Computed values

crystal  symmetry  functional  volume [Å³ per atom]  lab value
double perovskite LiBa2ReO6  -  DFT-r2SCAN  13.4  -
TaVGe  P-62m  DFT-r2SCAN  15.4  -
Ti  Fm-3m  DFT-r2SCAN  17.6  Ti (P63/mmc): volume = 17.66 Å³/atom (diffraction)
BaCoRhP2  I-4m2  DFT-r2SCAN  19.1  -